The atomic electron affinity of the gadolinium (Gd) atom is 20 kJ/mol. The element terbium (Tb) has an atomic electron affinity of 13 kJ/mol.